DFT results

CdK2SiTe4 in I-42m by hybrid DFT (HSE06) → calculated smallest direct band-gap energy E_g,dir 1.80 eV
Tl3SiTe3 in R-3 by DFT (r2SCAN) → mean atomic volume 35.1 Å3/atom
AlCo2Ta in P4/mmm, lattice fixed to that of TaRu2Al by DFT (LDA) → density of electronic states g(E) within roughly 0.2 eV on either side of the Fermi level 1.107 states/eV per atom, Fermi-surface average of v_F 2.238 10⁵ m/s, spin polarisation in the vicinity of the Fermi level 0.07 %, maximum local spin moment 0.385 μ_B [experiment: unstrained AlCo2Ta (Fm-3m): ordered moment = 0.75 μB (for Co)]
CsCl-type TlBr in Pm-3m by r²SCAN+rVV10 → mass per unit volume 7.68 g/cm³, E_coh 2.87 eV/atom [experiment: density = 7.453 g/cm³ (CsCl type, powder, 301 K, X-ray diffraction), cohesive energy = 111.5 kcal/mol (CsCl type)]